First-principles data

Within hybrid DFT (HSE06), Ga1 Li1 Si1 (F-43m) is found to have a calculated band-gap energy of 0.54 eV.

Within r²SCAN+rVV10, As6 Sn1 Tc3 (Cmce) is found to have an enthalpy of formation of -0.29 eV per atom.

Within DFT-PBEsol, cadmium sulfide (CdS) (P63mc) is found to have a hole effective mass (harmonic mean over directions) of 0.304 m_e. As measured, CdS (wurtzite, zincblende) has a hole mass of 0.8 m_e (300 K).

Cu1 Hf1 N2 Na1 (P-4m2) was studied in DFT-PBEsol (remark: doubtful), where its static dielectric constant ε_0 equals 11.4.

LiTi6Nb3O20 (Cmm2) was studied in hybrid DFT (HSE06), where its calculated band-gap energy equals 3.42 eV.

CaCu5-type ThFe5 was studied in DFT (r2SCAN), where its site magnetic moment (max.) equals 2.69 μB, its saturation magnetisation μ_0M_s equals 1.47 T, its magnitude of the spin polarisation P at the Fermi energy equals 59 % and its energy of the lowest non-ferromagnetic order relative to the ferromagnetic state equals 132.1 meV per magnetic atom.

BeTe (F-43m) was studied in DFT (LDA), where its G_H equals 43.52 GPa, its Hill-averaged Young's modulus equals 106.6 GPa, its elastic constant C11 equals 107.1 GPa, its elastic constant C12 equals 43.24 GPa and its elastic constant C44 equals 53.55 GPa. When BeTe (F-43m) is measured, the C11 is 89 GPa (film, Raman frequencies of folded acoustic phonons).

Ca1 Sb2 Zn2 (P-3m1) was studied in DFT (r2SCAN), where its unit-cell parameter a equals 4.444 angstrom, its lattice parameter c equals 7.468 angstrom, its calculated density equals 5.386 g/cm3, its average distance from each atom to its closest neighbor equals 2.794 angstrom, its minimum first-shell distance around Ca equals 3.214 angstrom and its longest Ca bond length in the first coordination shell equals 3.214 angstrom. In experiments on it, a = 4.441, c = 7.464 Å (diffraction).

Within BLYP, neutral gold on the platinum site (Au_Pt) in As2 Au1 Ba2 Pt1 (P-6m2) (24-atom cell, from the pure elements) (remark: doubtful: it includes the strain energy of another functional's geometry) is found to have a formation energy of 0.50 eV.

Within DFT (r2SCAN), CeAl4 (I4/mmm) is found to have a calculated band-gap energy of 0.00 eV.

Within DFT (r2SCAN), Al2 Co1 Cu1 (Fm-3m) is found to have a calculated density of 6.02 g/cm3, a cohesive energy per atom of 4.29 eV per atom and an electronic density of states at the Fermi level N(E_F) of 0.38 per eV per atom.

Within DFT (r2SCAN), tin tungstate (SnWO4) (Ama2) is found to have an enthalpy of formation of -1.97 eV per atom. As measured, SnWO4 (phase not stated) has a formation enthalpy of -1163 kJ/mol (298 K).

Within DFT (r2SCAN), C7 He1 Y3 Zr5 (Pmmm) is found to have a calculated density of 5.86 g/cm3, a cohesive energy per atom of 6.48 eV per atom and an electronic density of states at the Fermi level N(E_F) of 0.236 per eV per atom.

Within DFT (r2SCAN), Al6 Li3 O8 (P-3m1) is found to have a calculated density of 3.37 g/cm3, a decomposition energy ΔE_d (compound minus competing phases) of 58 meV per atom, a cohesive energy per atom of 5.58 eV per atom and an electronic density of states at the Fermi level N(E_F) of 0.04 per eV per atom.

Within DFT (r2SCAN), Y2Rh3Sn5 (Ibam) is found to have a site magnetic moment (max.) of 0.20 μB, a saturation magnetisation μ_0M_s of 0.00 T, a magnitude of the spin polarisation P at the Fermi energy of 0.0 % and an energy of the lowest non-ferromagnetic order relative to the ferromagnetic state of -2 meV per magnetic atom.

B1 lithium hydride (at 10 GPa) was studied in DFT (LDA), where its G_H equals 68.57 GPa, its Hill-averaged Young's modulus equals 156.1 GPa, its elastic constant C11 equals 177.8 GPa, its elastic constant C12 equals 19.06 GPa and its elastic constant C44 equals 62.19 GPa. Experimentally, LiH (Fm-3m) at ambient pressure has a shear modulus of 36.5 GPa (polycrystal, 298 K, 7Li isotope, Voigt average of single-crystal constants, ultrasound), a Young's modulus of 76 GPa (polycrystal, 298 K, 7Li isotope, ultrasound), a C11 of 63.6 GPa (single crystal, ultrasonic sound velocity), a C12 of 15 GPa (single crystal, ultrasonic) and a C44 of 42.4 GPa (single crystal, ultrasonic sound velocity).